compound  symmetry  system  method  remark  result  experiment
SrB₂O₄ (strontium metaborate)  P2₁/c  -  DFT (r2SCAN)  -  high-frequency dielectric constant 2.90; vibrational part of the static dielectric constant 5.53; index of refraction 1.70; n_max − n_min 0.012; R (below Eg) 0.068; αel 6.53 Å³ per formula unit  SrB2O4 (Pbcn): refractive index = 1.65 (powder, at 589 nm, middle principal value, grain immersion)
CsTbZnSe₃  Cmcm  zirconium replacing terbium, under the most favorable growth conditions for the defect  r2SCAN+rVV10 with HSE06 band edges  -  formation energy E_f of the defect with charge +1 for a Fermi level at the top of the valence band -1.46 eV; formation energy E_f of the defect with charge 0 for a Fermi level at the top of the valence band 0.58 eV; formation energy E_f of the defect with charge -1 for a Fermi level at the top of the valence band 3.39 eV  -
IrRh₂Pt₁₂  I4/m  -  PET-OMat-S (machine-learned potential)  -  bulk modulus K 239 GPa  -
Ca₃PaPu₂N₆  C2/m  -  DFT (r2SCAN)  -  DOS at the Fermi level (SOC included) 0.40 per eV per atom  -
SrRu₂O₆  P6₃/mcm  (101̄0) surface plane, half a layer of SrO₂ termination above Ru, from the bulk band edges  hybrid DFT (HSE06)  -  surface IP 6.97 eV  -
TaW₂Ti  Imm2  -  DFT (r2SCAN)  without LO-TO splitting  highest Γ-point phonon frequency 266 cm-1  -
CsAuF₄ (cesium tetrafluoroaurate)  Immm  -  DFT (r2SCAN)  -  mean polar LO phonon energy 19 meV  -
CrSbSe₂  R3̄m  -  DFT (r2SCAN)  -  worst-axis resistivity scaling figure of merit ρ0 × λ 242 ×10⁻¹⁶ Ω m²  -